DFT results

In the lab, BiNbO4 (P-1) shows a volume of 13.55 Å³/atom (diffraction).
Task: estimate the r2SCAN result for bismuth orthoniobate (space group Cmc2$_{1}$).
Answer: volume 14 Å³ per atom

Task: estimate the PBEsol result for Sc2GaAlN4 (space group P4/mmm).
Answer: volume 10 Å³ per atom

Q: What does r2SCAN give for Na$_{2}$ThP$_{2}$ (space group P-3m1)?
A: The volume is 25 Å³ per atom.

Q: What does r2SCAN give for Mn$_{2}$TaAl (space group P4/mmm)?
A: The volume is 14 Å³ per atom.

As measured, VSi2 (P6222) has a volume of 12.82 Å³/atom (diffraction).
Task: estimate the LDA result for hexagonal vanadium disilicide.
Answer: volume 12 Å³ per atom

Q: What does r2SCAN give for NiHgF$_{6}$ (space group R-3)?
A: The volume is 13 Å³ per atom.

Q: What does r2SCAN give for Sc$_{2}$AlN$_{3}$ (space group P3m1) (treated as non-magnetic)?
A: The volume is 11 Å³ per atom.

Q: What does PBEsol give for Al$_{2}$PSb (space group P3m1) (under uniaxial strain of -3% in the [11-20] direction)?
A: The volume is 24 Å³ per atom.